DFT-r2SCAN run on K2Cu3(SeO3)4 (P-1, no. 2) finished: single-crystal elastic constant C44 = 7.0 GPa, single-crystal elastic constant C55 = 18.9 GPa, single-crystal elastic constant C66 = 20.2 GPa, single-crystal elastic constant C14 = -6.3 GPa, single-crystal elastic constant C15 = -1.2 GPa, single-crystal elastic constant C16 = 4.5 GPa
r2SCAN with hybrid band edges run on amorphous Zr0.6Al0.4O1.31N0.33 on GaN (remark: a learned potential made the glass; this method failed a lab check: barrier for electrons) finished: conduction band offset (Zr0.6Al0.4O1.31N0.33 relative to GaN) = 1.418 eV
DFT-r2SCAN run on Sr2CuAuAl4 (Amm2) finished: EFG Vzz (Cu) = -1.17 ×10²¹ V/m², absolute value of the nuclear quadrupole coupling constant of copper = 6.23 MHz, highest ν_NQR(Cu) = 3.16 MHz
DFT-r2SCAN run on SrGa4Sn2 (C2/c) finished: EFG Vzz (Sr) = -2.90 ×10²¹ V/m², Sr quadrupolar asymmetry parameter ηQ = 0.36, absolute value of the nuclear quadrupole coupling constant of strontium = 21.4 MHz, highest ν_NQR(Sr) = 3.52 MHz, EFG Vzz (Sn) = -17.3 ×10²¹ V/m², Sn quadrupolar asymmetry parameter ηQ = 0.19
r2SCAN+rVV10 run on CaSnSb (Cmcm) finished: DOS at the Fermi level (SOC included) = 0.43 per eV per atom
DFT-r2SCAN run on caesium bromate (R3m, no. 160) (remark: signs depend on the cell's orientation) finished: electronic part of the linear electro-optic coefficient r33 = -0.87 pm/V, electronic part of the linear electro-optic coefficient r51 = -0.40 pm/V, electronic part of the linear electro-optic coefficient r13 = -0.35 pm/V, electronic part of the linear electro-optic coefficient r22 = 0.05 pm/V
DFT (LDA) run on GaAl2BAs4 (Amm2, no. 38) finished: softest optical mode frequency at q = 0 (negative if unstable) = 52.96 cm⁻¹
DFT-r2SCAN run on SrAgGa(11-22) surface (P-6m2, no. 187), top layer SrAgGa, then SrAgGa finished: surface energy = 0.73 J/m²
r2SCAN+U+rVV10 shifted to the HSE06 gap run on vanadium tribromide (C2/c, no. 15) finished: long-wavelength limit of the optical refractive index n∞ = 2.09, optical permittivity ε_opt = 4.38, refractive index at a wavelength of 589 nm = 2.22, long-wavelength refractive-index anisotropy = 0.181, Δn at 589 nm = 0.244, threshold energy for direct absorption of 1 per micrometer = 2.64 eV
DFT-r2SCAN run on Sc2ZrAuN (P4/mmm, no. 123) finished: average net Bader charge per Sc atom = 1.59 e, average net Bader charge per Zr atom = 1.61 e, average net Bader charge per Au atom = -2.76 e, average net Bader charge per N atom = -2.03 e
DFT-r2SCAN run on trilithium arsenide (Pm-3n, no. 223) finished: calculated band gap = 1.40 eV
r2SCAN+rVV10 run on Ca12As5N2 (C2/m, no. 12) finished: electronic density of states at the Fermi level N(EF) = 0.31 per eV per atom
DFT-r2SCAN run on Ruddlesden–Popper Na2Gd2Ti3O10 finished: volume per atom = 12.0 Å^3/atom
DFT-HSE06 run on W5RuN6 (P-6m2, no. 187) finished: enthalpy of formation = 0.09 eV atom⁻¹
r2SCAN with HSE06 band edges run on Ga2S3 (Imm2) (remark: only lower bounds) finished: n-type pinning energy below the conduction band minimum = 0.18 eV
DFT-r2SCAN run on La3Al5S12 (Ia-3d, no. 230) finished: mean onsite force constant of the lanthanum atoms = 121 N/m, mean onsite force constant of the aluminum atoms = 165 N/m, mean onsite force constant of the sulfur atoms = 131 N/m
AM05 run on CaAg2GeS4 (I222, no. 23), +0.75% uniaxial strain along [100] finished: calculated band gap = 0.15 eV
DFT-r2SCAN run on Y2MnN3 (Immm) finished: single-crystal elastic constant C11 = 291 GPa, single-crystal elastic constant C12 = 58.2 GPa, single-crystal elastic constant C13 = 67.2 GPa, single-crystal elastic constant C22 = 417 GPa, single-crystal elastic constant C23 = 131 GPa, single-crystal elastic constant C33 = 382 GPa
r2SCAN+rVV10 run on zinc telluride (P6_422, no. 181) finished: maximum phonon frequency = 206 cm⁻¹, highest zone-center longitudinal optical phonon frequency = 206 cm⁻¹, DOS-weighted average phonon frequency ωav = 120 cm⁻¹, Debye characteristic temperature from the first moment of the phonon spectrum = 230 K, width of the largest phonon bandgap = 7 cm⁻¹, ZPVE = 22.3 meV atom⁻¹ [expt.: ZnTe (F-43m): Debye temperature 225 K (from low-temperature elastic constants, on a single crystal); ZnTe (ZnS structure, F-43m): zone-centre LO phonon 206 cm⁻¹ (infrared reflectivity oscillator fit)]
r2SCAN with spin–orbit coupling run on HfZr2Se6 (P-3m1, no. 164), hole transport (remark: The undoped crystal's own electrons and holes change the coefficient by 10 μV/K or more up to 10¹⁸ per cm³ at 600 K and up to 10¹⁹ at 900 K, and the second set's often at heavier doping and lower temperature too. Those values hang on the gap, and on giving electrons and holes the same relaxation time. r2SCAN usually makes a gap too narrow. HSE06 gives these bands a gap of 0.82 eV) finished: S at carrier concentration 1e+18 cm⁻³ and T = 600 K = 284 μV K⁻¹, S at carrier concentration 1e+19 cm⁻³ and T = 600 K = 382 μV K⁻¹, S at carrier concentration 1e+20 cm⁻³ and T = 600 K = 203 μV K⁻¹
DFT (LDA) run on LaGa2Si2 (P-3m1), (11-20) surface, 12.8 Å film finished: electron work function = 3.95 eV
r2SCAN+rVV10 with HSE06 band edges run on ZnF2(100)/Ca3WO6(010) junction finished: valence band lineup (ZnF2 measured from Ca3WO6) = -1.72 eV, conduction band lineup (ZnF2 measured from Ca3WO6) = -0.182 eV
DD-RSH-CAM run on ordered Mg0.25Cd0.75S (P-43m, no. 215), point defect Cd_S finished: (+2/+1) charge transition level above the VBM = 2.51 eV, (+2/+1) charge transition level below the CBM = 0.87 eV, (+1/0) charge transition level above the VBM = 2.60 eV, donor ionization energy (+1/0) = 0.79 eV
r2SCAN+DMFT at 600 K with a fixed double counting, paramagnetic run on Co5Ge (P2_1/m, no. 11), double counting: fixed, bands: r2scan, kelvin: 600 finished: gap in the paramagnetic DMFT spectral function = 0.0 eV, maximum persistent local moment μ_loc (one Cartesian component, paramagnetic DMFT) = 0.69 μB, largest single-axis instantaneous local moment from dynamical mean-field theory = 1.55 μB